Y2ZnIn [P4/mmm] by r²SCAN => Drude plasma energy ħΩ_p 3.63 eV, root mean square (RMS) electron velocity on the Fermi surface 4.18 ×10⁵ m/s, electrical resistivity times electron MFP 18.9 ×10⁻¹⁶ Ω m², lowest Drude plasma frequency 3.36 eV, plasma frequency along the direction where it is highest 3.75 eV, ρ0λ along the best axis 18.1 ×10⁻¹⁶ Ω m²
Ni₃La [R3̄m, #166] by r²SCAN => Ni–Ni nearest-neighbor distance 2.39 angstrom, shortest La–Ni distance 2.65 angstrom
C14H11N3O2S [P-1] by HSE => calculated bandgap energy 2.76 eV
TiW₂O₁₃P₂ [P2₁, #4] by r²SCAN+U => E_form -2.45 eV per atom
Pd₃Co [R3̄m, #166] by r²SCAN => Js 0.63 T, DOS spin polarization at EF -62 % [lab value: Pd3Co (alloy, Fm-3m): saturation moment per atom 0.85 μB (magnetic induction)]
PtRhNi [I4mm, #107] by r²SCAN => quadrupole asymmetry parameter for nickel 0.00, main component Vzz of the EFG tensor at Rh -0.67 ×10²¹ V/m², quadrupole asymmetry parameter for rhodium 0.00
Mg3CrI8 [C2/m] by r²SCAN + SOC => orbital moment μL of Cr for b-axis magnetisation 0.022 μ_B
BiInZn [F4̄3m, #216] by r²SCAN+rVV10 => optical reflectivity R at 450 nm 64 %, optical reflectivity R at 550 nm 76 %, optical reflectivity R at 633 nm 70 %, optical reflectivity R at 650 nm 70 %